{"compound": "potassium metaborate (KBO2)", "space_group": "R-3c", "method": "B3LYP", "lattice parameter along the a axis [Å]": 12.823, "unit cell dimension c [Å]": 7.554, "measured": "a = 12.77, c = 7.35 Å"}
{"compound": "SrAu5", "space_group": "F-43m", "method": "optB88-vdW", "mean atomic volume [A^3/atom]": 21.0, "measured": "SrAu5 (P6/mmm): volume 21.10 Å³/atom (diffraction)"}
{"compound": "Mg4Se3S", "space_group": "Pmn2_1", "system": "holes", "method": "r2SCAN + SOC", "thermopower S with 1e+18 carriers/cm³ at 300 K [uV/K]": 574, "thermopower S with 1e+19 carriers/cm³ at 300 K [uV/K]": 378, "thermopower S with 1e+20 carriers/cm³ at 300 K [uV/K]": 202, "thermopower S with 1e+21 carriers/cm³ at 300 K [uV/K]": 69}
{"compound": "Ba2Ag2PbBi2Te4", "space_group": "R-3m", "method": "r2SCANh", "formation energy per atom [eV/atom]": -0.88}
{"compound": "C16H12I2", "space_group": "R-3m", "method": "r2SCAN+rVV10", "shear modulus μ [GPa]": 8.4, "modulus of elasticity in tension [GPa]": 20.4, "negative ratio of transverse to axial strain": 0.22, "crystal density [g/cm^3]": 2.28, "bulk modulus (K) [GPa]": 10.9, "A^U": 0.96}
{"compound": "Ca3Zn4Si4", "space_group": "Immm", "method": "r2SCAN", "average atomic basin volume of calcium from Bader analysis [Å3]": 14.0, "average atomic basin volume of zinc from Bader analysis [Å3]": 18.4, "average atomic basin volume of silicon from Bader analysis [Å3]": 24.7}
{"compound": "Na3Tl3CrO8", "space_group": "R-3m", "method": "r2SCAN", "spacing between the uppermost valence band and the next one of like spin [eV]": 0.03}
{"compound": "chromium nitride (CrN)", "space_group": "P6_3/mmc", "method": "r2SCAN", "largest spin magnetic moment in an atom-centered sphere [μB]": 2.19, "altermagnetic stabilisation energy, min E_other − min EAM [meV per magnetic atom]": -207, "measured": "CrN (NaCl type): ordered moment 2.4 μB (for Cr, low temperature, neutron diffraction)"}
{"compound": "CaLa2O4", "space_group": "Fd-3m", "method": "r2SCAN", "formation energy relative to the convex hull [meV/atom]": 158, "E_coh [eV/atom]": 6.44, "crystal density [g/cm^3]": 4.86}
{"compound": "K2Mn(SO4)2·4H2O", "space_group": "P-1", "method": "r2SCAN+U", "saturation magnetization [T]": 0.21}
{"compound": "Tm2GeAt2", "space_group": "P-3m1", "method": "r2SCAN+rVV10", "mean atomic volume [A^3/atom]": 32.6}
{"compound": "Zr2N2O(100) surface", "space_group": "I4/mmm", "system": "10.0 Å film", "method": "HISS", "calculated bandgap energy [eV]": 3.75}
{"compound": "Im-3m Mo(110) on Cmc21 SrBi2Ta2O9(100)", "method": "r2SCAN+rVV10", "remark": "this method failed a lab check: work of separation", "interface separation energy [J m⁻²]": 3.35}
{"compound": "W6PCl17", "space_group": "C2", "method": "r2SCAN+U+rVV10", "elastic tensor component C46 [GPa]": 1.9}
{"compound": "Mg2Zn3Se4Te(11-20) surface", "space_group": "R3m", "system": "6.2 Å film", "method": "SOGGA", "surface EA [eV]": 3.61}
{"compound": "GdB2/BP(001)", "method": "r2SCAN with HSE06 band edges", "remark": "this method failed its lab check; 4f levels left out", "n-type Schottky barrier height [eV]": 1.23, "p-type Schottky barrier height [eV]": 0.71}
{"compound": "Mn2InAl", "space_group": "P4/mmm", "method": "HSE06", "remark": "doubtful", "formation energy per atom [eV/atom]": -0.04}
{"compound": "CaCd2Br6", "space_group": "C2/m", "method": "r2SCAN+rVV10", "E_exf [meV/Å²]": 11.5, "exfoliation energy per atom [meV/atom]": 54, "single-layer ionization energy (IE) [eV]": 7.68, "1L electron affinity [eV]": 3.59}
{"compound": "LaPt4B", "space_group": "P6/mmm", "method": "r2SCAN", "interband part of Im ε(ω) at a photon energy of 3 eV": 16, "interband part of Im ε(ω) at a photon energy of 5 eV": 7.4}
{"compound": "SrAuSi", "space_group": "P63/mmc", "method": "MACE-MPA-0 (machine-learned potential)", "mean atomic volume [A^3/atom]": 24.8}
{"compound": "Sc3SnB", "space_group": "Pm-3m", "method": "r2SCAN", "ħω_p [eV]": 1.48, "Fermi velocity vF (rms) [×10⁵ m/s]": 2.59, "λ × ρ0 [×10⁻¹⁶ Ω m²]": 62.7}
{"compound": "CoSbO4", "space_group": "I4_1md", "method": "r2SCAN+U", "formation energy per atom [eV/atom]": -1.45}
{"compound": "Ca2RhIrSn4", "space_group": "Amm2", "method": "r2SCAN", "resistivity × MFP, worst axis [×10⁻¹⁶ Ω m²]": 26.8}
{"compound": "Sc3CrRu4", "space_group": "P4/mmm", "method": "r2SCAN", "formation energy per atom [eV/atom]": -0.39}
{"compound": "MgSi", "space_group": "Pnma", "method": "r2SCAN", "interband part of Im ε(ω) at a photon energy of 0.5 eV": 7.1, "interband part of Im ε(ω) at a photon energy of 0.75 eV": 14, "interband part of Im ε(ω) at a photon energy of 1 eV": 13, "interband part of Im ε(ω) at a photon energy of 1.25 eV": 14, "interband part of Im ε(ω) at a photon energy of 1.5 eV": 27, "interband part of Im ε(ω) at a photon energy of 2 eV": 23}
{"compound": "Hf2Zr4C3P3", "space_group": "C2/c", "method": "r2SCAN", "first-neighbor distance r(Hf–C) [Å]": 2.33, "first-neighbor distance r(Zr–C) [Å]": 2.37, "first-neighbor distance r(Hf–P) [Å]": 2.65}
{"compound": "Ag2Te3S", "space_group": "Cc", "system": "(100) surface, ending in Ag over Ag0.5Te (out of AgTe) and Te2S", "method": "r2SCAN+rVV10", "E_vac − EF [eV]": 4.93}
{"compound": "Ni4CuN", "space_group": "C2/c", "method": "r2SCAN", "resistivity × MFP, worst axis [×10⁻¹⁶ Ω m²]": 21.2}
{"compound": "Ba2NbOS3", "space_group": "Immm", "method": "r2SCAN", "formation energy per atom [eV/atom]": -2.25}
{"compound": "CaSb2RuO6", "space_group": "R3", "system": "-1.5% uniaxial strain along [0001]", "method": "HSE06", "remark": "doubtful", "total energy per atom referenced to zero strain [meV/atom]": 0.873, "axial stress under uniaxial loading (tensile positive) [GPa]": -1.074}
{"compound": "Ca4PtZn3", "space_group": "Pmm2", "method": "r2SCAN", "electrical resistivity along the a axis at 300 K [μΩ-cm]": 33, "300 K resistivity in the b direction [μΩ-cm]": 18, "ρ (I ∥ c) at 300 K [μΩ-cm]": 54}
{"compound": "NaAlP2Se6", "system": "sheet", "method": "HISS", "calculated largest energy gap near the Fermi level [eV]": 3.612, "calculated E_gap (HOMO-LUMO) [eV]": 3.612}